Q: What does r2SCAN+rVV10 give for W2CrTe2Se4 (No. 7)?
A: The volume is 22.2 Å³ per atom.

Task: estimate the r2SCAN+U result for Ce2Na2Br7 (No. 44).
Answer: magnetisation 0.11 T

Task: estimate the optB86b-vdW result for Hf4NbWAl6 (C2/m).
Answer: density of states within about 0.4 eV of the Fermi level 0.604 states/eV per atom

Task: estimate the r2SCAN+rVV10 shifted to the HSE06 gap result for GdSeBr (No. 59).
Answer: refractive index at 589 nm (along a) 2.36, refractive index at 589 nm (along b) 2.50 and refractive index at 589 nm (along c) 2.24

Task: estimate the DFT (r2SCAN) result for Sc2TiZnC (P4/mmm).
Answer: resistivity times mean free path along worst axis 76.9 ×10⁻¹⁶ Ω m²

Task: estimate the r2SCAN + SOC result for MnIrZn2 (Fm-3m).
Answer: magnetic anisotropy constant -6.67 MJ/m³ and magnetic anisotropy energy -2.3 meV per magnetic atom

Q: What does hybrid DFT (HSE06) give for the In_Zn defect in AlZnLa3S7 (No. 173)?
A: The transition level above valence band (+1/0) is 2.30 eV, the transition level below conduction band (+1/0) is 1.01 eV, the transition level above valence band (0/-1) is 2.34 eV and the transition level below conduction band (0/-1) is 0.97 eV.

Q: What does r2SCAN+U give for FeW7(P2O7)8 (P-1)?
A: The volume is 13.0 Å³ per atom.

Task: estimate the HISS result for In3Zn2La2 (No. 11).
Answer: density of states within about 0.4 eV of the Fermi level 0.299 states/eV per atom

Task: estimate the DFT (r2SCAN) result for Ag2Ca3Ba2 (No. 12).
Answer: magnetisation 0.017 T and spin polarisation at Fermi level -17 %

Task: estimate the DFT (r2SCAN) result for ZnIr4Ca2As3 (No. 115).
Answer: states at the Fermi level per eV per atom of its element (Ca 3d) 0.35, states at the Fermi level per eV per atom of its element (Ir 5d) 0.51, states at the Fermi level per eV per atom of its element (Zn 3d) 0.015, states at the Fermi level per eV per atom of its element (As 4s) 0.021 and states at the Fermi level per eV per atom of its element (As 4p) 0.43

Task: estimate the r2SCAN+D3(BJ)-ATM result for SrP2O6 (C2/m).
Answer: volume 11.0 Å³ per atom
Experimentally, SrP2O6 (P21/c) has a volume of 13.76 Å³/atom (diffraction).

Task: estimate the DFT (r2SCAN) result for Ni12Sc2P7 (No. 174).
Answer: density 6.82 g/cm³, energy above competing phases -27 meV/atom, cohesive energy 4.95 eV/atom and states at Fermi level 0.52 per eV per atom

Q: What does r2SCAN+rVV10 give for Pt3TeSSe4 (No. 156) (+2% biaxial (0001) strain at constant perpendicular cell length)?
A: The density of states within about 0.2 eV of the Fermi level is 0.237 states/eV per atom.

Q: What does DFT (r2SCAN) give for GaIr6Ti5 (No. 71)?
A: The mean Bader basin volume (Ti) is 8.9 Å³, the mean Bader basin volume (Ir) is 20.2 Å³ and the mean Bader basin volume (Ga) is 10.6 Å³.

Task: estimate the r2SCAN+U result for SrMn3(PO4)3 (Imma) (at 600 K).
Answer: lattice thermal conductivity 2.0 W/(m K), isotopically pure lattice thermal conductivity 2.1 W/(m K), lattice thermal conductivity in 100 nm grains 1.8 W/(m K), lattice thermal diffusivity 0.70 mm²/s, isochoric heat capacity 2.91 MJ/(m³ K) and heat capacity weighted anharmonic linewidth percent of frequency 4.0

Task: estimate the DFT (r2SCAN) result for Y4GeSiC (Cmcm).
Answer: mean Bader charge (Y) 1.69 e, mean Bader charge (Ge) -2.23 e, mean Bader charge (Si) -2.28 e and mean Bader charge (C) -2.24 e

Q: What does r2SCAN+rVV10 give for BaCa4Te5 (C2/m)?
A: The vibrational free energy (50 K) is 20 meV/atom, the vibrational free energy (100 K) is 14 meV/atom, the vibrational free energy (200 K) is -13 meV/atom, the vibrational free energy (298 K) is -51 meV/atom, the vibrational free energy (600 K) is -212 meV/atom and the vibrational free energy (1000 K) is -487 meV/atom.

Q: What does DFT (r2SCAN) give for ordered W0.5Mo0.5B (No. 109)?
A: The states at Fermi level with spin-orbit coupling is 0.30 per eV per atom.

Task: estimate the DFT (r2SCAN) result for Al4In2P3As3 (No. 156).
Answer: density 3.875 g/cm³, mean distance to the nearest neighbour 2.428 Å, lattice constant a 4.035 Å, lattice constant c 19.92 Å and mean distance from the In site to its 4 nearest neighbours 2.545 Å

Q: What does hybrid DFT (HSE06) give for Zn_Ga–Va_Ga in indium gallium zinc oxide (No. 10) (ordered alloy phase) (remark: Zn_Ga–v_Ga(+1) can rearrange into a lower defect; the host may rearrange around Zn_Ga–v_Ga(+1); the host may rearrange around v_Ga(0); v_Ga can rearrange into a lower defect)?
A: The binding energy (positive if they attract) (Zn_Ga(+1) + v_Ga(0) → Zn_Ga–v_Ga(+1)) is 1.52 eV.

Task: estimate the DFT (PBEsol) result for Ca2PbO3 (P-3m1).
Answer: elastic constant C13 71.17 GPa, elastic constant C33 197.5 GPa, elastic constant C44 66.18 GPa, Poisson's ratio (Hill average) 0.257, longitudinal speed of sound in a polycrystal 5.549 km/s and transverse speed of sound in a polycrystal 3.173 km/s

Q: What does hybrid DFT (HSE06) give for interstitial H next to interstitial O in β-Ga2O3 (C2/m)?
A: The binding energy (positive if they attract) (Fermi level at the host's own trapped hole's level) is -0.24 eV, the binding energy (positive if they attract) (Fermi level at mid-gap) is 0.32 eV and the binding energy (positive if they attract) (Fermi level at the conduction band's bottom) is 1.79 eV.

Task: estimate the DFT (r2SCAN) result for GdOS (No. 64).
Answer: electrons per atom (filled shells, S 3p) 4.3 and band centre from the valence band top (filled shells, S 3p) -3.73 eV